Computed values

monoclinic CaMg3Pt in P2_1/m | r2SCAN meta-GGA | absorption cross section per unit volume of a small sphere in water from 400 to 700 nm: 27 μm²/μm³ | absorption cross section per unit volume of a small sphere in water from 700 to 1350 nm: 3.1 μm²/μm³
tetragonal Sc2O in I4_1/amd | r2SCAN+rVV10 | crystallographic density D_x: 3.81 g/cm^3 | E_hull (compound itself excluded from the hull): -14 meV/atom | atomization energy per atom: 5.95 eV atom⁻¹ | density of states at the Fermi energy: 0.51 per eV per atom
stannite Cu2BeSnS4, Sn-site Fe (FeSn), optimal growth conditions for forming the defect | r2SCAN with HSE06 band edges (remark: further charges may be stable) | E_form at the VBM (q = -1): 1.18 eV | E_form at the VBM (q = -2): 2.82 eV
Fr2O in R-3m | r2SCAN+rVV10 shifted to the HSE06 gap | calculated absorption edge offset above E_g: 0.66 eV | direct optical absorption onset E_onset at 10 μm⁻¹: 3.32 eV | optical absorption coefficient for vertical transitions at a wavelength of 589 nm: 0.00 per μm | ideal solar cell efficiency for a 0.5 μm thick absorber with direct absorption only: 10.4 %
C12H9BrN2 in P-1 | r2SCAN+rVV10 | E_hull: 219 meV/atom | atomization energy per atom: 5.21 eV atom⁻¹ | crystallographic density D_x: 1.76 g/cm^3
MgSb4Se7 in C2/m | r2SCAN+rVV10 | crystallographic density D_x: 5.48 g/cm^3 | E_hull (compound itself excluded from the hull): 13 meV/atom | atomization energy per atom: 3.13 eV atom⁻¹
orthorhombic RbPSe6 in Pca2_1 | r2SCAN+D3 | heat of formation: -0.42 eV atom⁻¹
TiAgCu4 in F-43m, Au substituting for Cu, 1 in 16 | PET-OMat-S (machine-learned potential) | substitution energy E_sub: -0.04 eV
CuZnPu2O8 in Cmmm | r2SCAN+U | abs(C_Q) for Zn: 37.1 MHz | highest nuclear quadrupole resonance frequency of zinc: 11.1 MHz
monoclinic C14H19NO2 in P2_1 | r2SCAN+rVV10 | electron effective mass: 4.40 m0
orthorhombic vanadium oxymonochloride in Pmmn | vdW-DF3-opt2 | calculated band gap: 0.00 eV [measured: optical gap 2.1 eV (roughly, at an unstated temperature, by optical absorption, on thin flakes)]
BaYAuTe3 in Pnma | r2SCAN+rVV10 | E_hull: 0.0 meV/atom | atomization energy per atom: 4.44 eV atom⁻¹ | crystallographic density D_x: 7.05 g/cm^3 | spin-orbit-corrected formation energy per atom: -1.444 eV atom⁻¹
hexagonal Sc3PdAl3Sn2 in P-62m | r2SCAN meta-GGA | n(Sn 5s) per atom summed over filled states: 1.3 | mean energy of the filled tin 5s states measured from the Fermi level: -8.42 eV | n(Sn 5p) per atom summed over filled states: 3.1 | mean energy of the filled tin 5p states measured from the Fermi level: -3.29 eV
tetragonal Hf3CoNi2 in P4/mmm | r2SCAN meta-GGA | free-carrier plasma energy without interband screening: 4.84 eV | lowest bare plasma energy over all polarisations: 3.90 eV | lowest plasmon energy: 14.61 eV | solar absorptance α_s (opaque): 43 % | luminous transmittance of a 10 nm thick film: 33 % | bandwidth of hyperbolic dispersion: 0.00 eV
monoclinic CsCeFeS3 in P2_1/m | HSE06 hybrid DFT | calculated band gap: 2.34 eV
Ca5In2 in R-3m | r2SCAN meta-GGA | elastic constant C11: 55.0 GPa | elastic constant C12: 24.3 GPa | elastic constant C13: 10.4 GPa | elastic constant C33: 60.6 GPa | elastic constant C44: 21.8 GPa | elastic constant C14: -0.9 GPa